DFT results

[DFT-r2SCAN] Ni4Mn3Cu intermetallic in Fmm2, no. 42: mean atomic volume = 12.0 Å3/atom
[r²SCAN+U+rVV10] α-MnC2O4·2H2O: mean atomic volume = 9.3 Å3/atom; vs experiment: volume = 9.99 Å³/atom (296 K, diffraction)
[DFT-r2SCAN] hafnium platinum phosphide Hf2PtP in P21/m, no. 11: mean atomic volume = 17.8 Å3/atom
[DFT-r2SCAN] Ta8Ru intermetallic in I4/mmm, no. 139, (100) in-plane biaxial strain of +3%: mean atomic volume = 18.0 Å3/atom
[DFT-r2SCAN] FeNiCu intermetallic in P4/nmm, no. 129: mean atomic volume = 11.3 Å3/atom
[DFT-r2SCAN] lanthanum americium oxide La2AmO5 in C2/c, no. 15: mean atomic volume = 16.4 Å3/atom
[PET-OMat-S (machine-learned potential)] NbPtIn intermetallic in F-43m, no. 216: mean atomic volume = 20.7 Å3/atom
[DFT-HSE06] RuCoAl intermetallic in Cmcm, no. 63, (001) in-plane biaxial strain of -1.6%: mean atomic volume = 12.9 Å3/atom
[MACE-MPA-0 (machine-learned potential)] Au3In intermetallic in Pmmn, no. 59, (001) in-plane biaxial strain of +0.75%: mean atomic volume = 19.1 Å3/atom; vs experiment: unstrained Au3In (Pmmn): volume = 17.98 Å³/atom (diffraction)
[r²SCAN+rVV10] ruthenium indium antimonide Ru2InSb5 in Cmc21, no. 36: mean atomic volume = 21.8 Å3/atom
[SevenNet-l3i5 (machine-learned potential)] indium sodium oxide InNaO in Pmmm, no. 47, at p = 2.5 GPa: mean atomic volume = 15.6 Å3/atom
[r²SCAN+rVV10] C8H7NO3S in P21/m: mean atomic volume = 10.1 Å3/atom; vs experiment: volume = 10.72 Å³/atom (173 K, diffraction)
[DFT-PBEsol] potassium sodium manganese hydride KNaMnH6 in F-43m, no. 216: mean atomic volume = 12.8 Å3/atom
[DFT-r2SCAN] NbMnFe intermetallic in Imma, no. 74: mean atomic volume = 12.7 Å3/atom
[DFT-r2SCAN] In4PSb3 in Cm, no. 8: mean atomic volume = 32.8 Å3/atom
[DFT-r2SCAN] GeB4O7 in P-1, no. 2: mean atomic volume = 13.3 Å3/atom
[DFT-r2SCAN] Rh2TiAl intermetallic in Fm-3m, no. 225: mean atomic volume = 14.0 Å3/atom
[optB88-vdW] calcium bismuth zirconium oxide CaBi2ZrO6 in R-3, no. 148: mean atomic volume = 15.4 Å3/atom
[r²SCAN+rVV10] Ga4As3P in P-43m, no. 215: mean atomic volume = 21.9 Å3/atom
[r²SCAN+rVV10] cesium potassium zinc antimonide Cs2K2ZnSb2 in R-3m, no. 166: mean atomic volume = 47.2 Å3/atom
[DFT-r2SCAN] CeFeGeH2 in P63/mmc, no. 194: mean atomic volume = 13.1 Å3/atom
[r²SCAN+rVV10] GeSi2H in P-3m1, no. 164: mean atomic volume = 18.5 Å3/atom
[ωB97X] silver aluminum selenide AgAlSe2 in P-4m2, no. 115: mean atomic volume = 25.1 Å3/atom; vs experiment: AgAlSe2 (I-42d): volume = 23.83 Å³/atom (diffraction)
[DFT-r2SCAN] hafnium zirconium iron telluride Hf3Zr3FeTe2 in P-62m, no. 189: mean atomic volume = 20.9 Å3/atom